{"formula": "ceria (CeO2)", "sg": "Fm-3m", "case": "+0.5% biaxial strain in the (111) plane", "xc": "optPBE-vdW", "mean atomic volume [Å³ per atom]": 13.8, "lab value": "unstrained CeO2 (Fm-3m): volume 13.19 Å³/atom (295 K, diffraction)"}
{"formula": "Hf-Lu-O-N glass (cation ratio Hf:Lu = 54:46, N/(N+O) = 0.29)", "xc": "r2SCAN+rVV10", "remark": "a learned potential made the glass", "mass density [g cm⁻³]": 9.539, "Young's modulus (Y) [GPa]": 137.794, "mean coordination of the cations": 5.824, "average bond length [Å]": 2.182, "energy of formation ΔE_f [eV per atom]": -3.109}
{"formula": "Ga2Pt2ScLa", "sg": "P-3m1, trigonal", "xc": "r2SCAN", "incompressibility [GPa]": 111}
{"formula": "ordered Sr0.25Ca0.75Te", "sg": "Cmmm, orthorhombic", "case": "point defect La_{Sr}, at the defect's most favorable μ limit", "xc": "r2SCAN+rVV10 with HSE06 band edges", "defect formation energy at mid-gap [eV]": -0.59}
{"formula": "Pt3PdNb2Ti6", "sg": "I4mm, tetragonal", "xc": "TPSS", "DOS within ~0.4 eV of E_F [states/eV per atom]": 1.175}
{"formula": "In3GaAs2Sb2", "sg": "Pmm2", "xc": "PBEsol", "mean atomic volume [Å³ per atom]": 29.7}
{"formula": "La3ScAu2", "sg": "Ibam", "xc": "r2SCAN", "optical reflectivity R at 450 nm [%]": 55, "optical reflectivity R at 550 nm [%]": 60, "optical reflectivity R at 633 nm [%]": 60, "optical reflectivity R at 650 nm [%]": 60}
{"formula": "La3CoBi", "sg": "I4/mcm", "xc": "r2SCAN+rVV10", "ħω_p (intraband, unscreened) [eV]": 2.60, "lowest unscreened intraband plasma energy over electric-field directions [eV]": 2.53, "lowest plasmon energy [eV]": 9.66, "percentage of solar radiation absorbed by an opaque slab [%]": 49, "luminous transmittance of a 10 nm thick film [%]": 29, "hyperbolic bandwidth [eV]": 0.00}
{"formula": "PuBaCsCl6", "sg": "P-31c, trigonal", "xc": "r2SCAN+U", "⟨V_Bader⟩(Cs) [Å^3]": 40.5, "⟨V_Bader⟩(Ba) [Å^3]": 28.4, "⟨V_Bader⟩(Pu) [Å^3]": 20.6, "⟨V_Bader⟩(Cl) [Å^3]": 37.5}
{"formula": "PtS2", "sg": "R-3m, rhombohedral", "case": "p-type conduction", "xc": "HSE06 + SOC", "Seebeck coefficient α for a doping density of 1e+18/cm³ at 900 K [uV/K]": 805, "Seebeck coefficient α for a doping density of 1e+19/cm³ at 900 K [uV/K]": 607, "Seebeck coefficient α for a doping density of 1e+20/cm³ at 900 K [uV/K]": 409, "Seebeck coefficient α for a doping density of 1e+21/cm³ at 900 K [uV/K]": 215}
{"formula": "Pd5Nd2Ge2", "sg": "P4/mmm, tetragonal", "xc": "r2SCAN", "incompressibility [GPa]": 121}
{"formula": "CdSrGeSe4", "sg": "Ama2, orthorhombic", "xc": "r2SCAN+rVV10 shifted to the HSE06 gap", "RI at 589 nm (along a)": 2.54, "refractive index along the b axis at 589 nm": 2.60, "real part of the refractive index for E ∥ c at 589 nm": 2.79}
{"formula": "SnCu3(130)", "sg": "Cmcm, orthorhombic", "case": "terminated by a half layer of Sn, with Cu beneath", "xc": "r2SCAN", "workfunction [eV]": 4.47}
{"formula": "B1 TiO", "xc": "r2SCAN", "incompressibility [GPa]": 187}
{"formula": "SnMnNa2I6", "sg": "R3, rhombohedral", "xc": "r2SCAN+U+rVV10", "m_e* in the ab plane [m_e]": 1.7, "electron effective mass along [001] [m_e]": 1.2}
{"formula": "Te3Se4", "sg": "C2/m, monoclinic", "case": "1.5 GPa", "xc": "rev-vdW-DF2", "mean atomic volume [Å³ per atom]": 28.3}
{"formula": "Cu2HfSc3", "sg": "P4mm, tetragonal", "xc": "r2SCAN", "imaginary part of the interband dielectric function at 3 eV": 8.6, "imaginary part of the interband dielectric function at 5 eV": 6.9}
{"formula": "GaInZnO4", "sg": "R3m, rhombohedral", "case": "point defect O_{i}, at the defect's most favorable μ limit", "xc": "r2SCAN with HSE06 band edges", "defect formation energy at mid-gap [eV]": 2.91}
{"formula": "YClF2", "sg": "Cmcm, orthorhombic", "xc": "r2SCAN", "EFG V_zz (Y) [×10²¹ V/m²]": 8.15, "asymmetry parameter of the electric field gradient at Y": 0.07, "EFG V_zz (Cl) [×10²¹ V/m²]": -7.88, "asymmetry parameter of the electric field gradient at Cl": 0.80, "Cl NQCC (absolute value) [MHz]": 15.6, "position of the highest-frequency peak in the chlorine NQR spectrum [MHz]": 8.57}
{"formula": "IrFe14V", "sg": "Cmmm, orthorhombic", "xc": "r2SCAN + SOC", "local orbital moment on V for spin quantisation along the a axis [μ_B]": -0.033}
{"formula": "Sc2Se3", "sg": "P-1", "xc": "r2SCAN", "effective mass of electrons [m_e]": 0.99}
{"formula": "ordered In0.8Al0.2As0.8Sb0.2", "sg": "R3m, rhombohedral", "case": "+1.5% [1-100]/[11-20] shear strain", "xc": "PBEsol", "lowest ω_opt(Γ) (< 0 if imaginary) [1/cm]": 30.04}
{"formula": "Al2ScGe", "sg": "P4/mmm, tetragonal", "xc": "r2SCAN", "imaginary part of the interband dielectric function at 3 eV": 14, "imaginary part of the interband dielectric function at 5 eV": 10}
{"formula": "TiAg8S6", "sg": "Pna2_1, orthorhombic", "xc": "r2SCAN", "computed band gap E_g [eV]": 0.95}
{"formula": "CuAl2-type Sn2Fe", "xc": "r2SCAN", "mean atomic volume [Å³ per atom]": 19.2, "lab value": "volume 18.92 Å³/atom (295 K, diffraction)"}
{"formula": "In3NiCa3Ge2", "sg": "P-62m, hexagonal", "xc": "r2SCAN", "EFG V_zz (Ca) [×10²¹ V/m²]": -0.92, "asymmetry parameter of the electric field gradient at Ca": 0.01, "Ca NQCC (absolute value) [MHz]": 0.905, "position of the highest-frequency peak in the calcium NQR spectrum [MHz]": 0.194, "EFG V_zz (Ni) [×10²¹ V/m²]": 4.91, "asymmetry parameter of the electric field gradient at Ni": 0.00}
{"formula": "2H-AgCoO2", "sg": "P63/mmc", "xc": "r2SCAN+U", "net magnetization [Bohr magnetons per atom]": 0.00}
{"formula": "Re(0001)/monolayer GaTe junction", "xc": "r2SCAN+rVV10 with HSE06 band edges", "remark": "this method failed a lab check: a barrier's change between two contacts, against spectra", "n-type Schottky barrier [eV]": 0.519, "p-type Schottky barrier [eV]": 1.603}
{"formula": "Ga5NbTi6", "sg": "Immm, orthorhombic", "xc": "r2SCAN", "EFG V_zz (Nb) [×10²¹ V/m²]": 1.39, "asymmetry parameter of the electric field gradient at Nb": 0.80, "Nb NQCC (absolute value) [MHz]": 10.7, "position of the highest-frequency peak in the niobium NQR spectrum [MHz]": 1.69}
{"formula": "GaSrSiH", "sg": "P3m1, trigonal", "case": "biaxial ε_∥ = +2.4%, (10-10) plane", "xc": "PBEsol", "energy relative to the unstrained structure [meV atom⁻¹]": 6.369, "average in-plane stress (tensile positive) [GPa]": 2.484}
{"formula": "V12O29", "sg": "P-1", "xc": "r2SCAN+U", "minimum V–O interatomic distance [Å]": 1.55}
{"formula": "Zr3Cu4Si4", "sg": "Immm", "xc": "r2SCAN", "superconducting gap parameter Δ [meV]": 0.11, "λ_L [nm]": 69, "ξ [nm]": 530, "phonon-enhanced Sommerfeld coefficient [mJ/(K² mol of formula units)]": 17, "electronic density of states N(E_F) for both spin directions [per eV per atom]": 0.44, "Drude plasma frequency [eV]": 3.5}